BaSr$_2$Al$_2$SnO$_9$ (space group P$\bar{3}$m1) by PBEsol → cell volume per atom 12.0 A^3/atom
N (elemental nitrogen) (space group C222$_1$), at 1 GPa by MACE-MPA-0+D3(BJ) (machine-learned potential) → cell volume per atom 20.3 A^3/atom
HfGe$_2$ (hafnium digermanide) (space group Cmcm) by SevenNet-0 (machine-learned potential) → cell volume per atom 18.2 A^3/atom [measured: volume 18.03 Å³/atom (diffraction)]
V$_{0.5}$Ti$_{0.5}$Au$_4$ (space group I4/m), random alloy by r²SCAN → cell volume per atom 17.0 A^3/atom
La$_{10}$S$_{19}$ (space group P4$_2$/n) by r2SCAN+rVV10 → cell volume per atom 23.4 A^3/atom
Li$_4$GaRh$_3$O$_8$ (space group R$\bar{3}$m) by r²SCAN → cell volume per atom 9.3 A^3/atom
Au$_4$In (space group I4/m) by r2SCAN+D3(BJ) → cell volume per atom 17.9 A^3/atom
ScPd$_5$Al$_4$ (space group P4/mmm) by r²SCAN → cell volume per atom 14.9 A^3/atom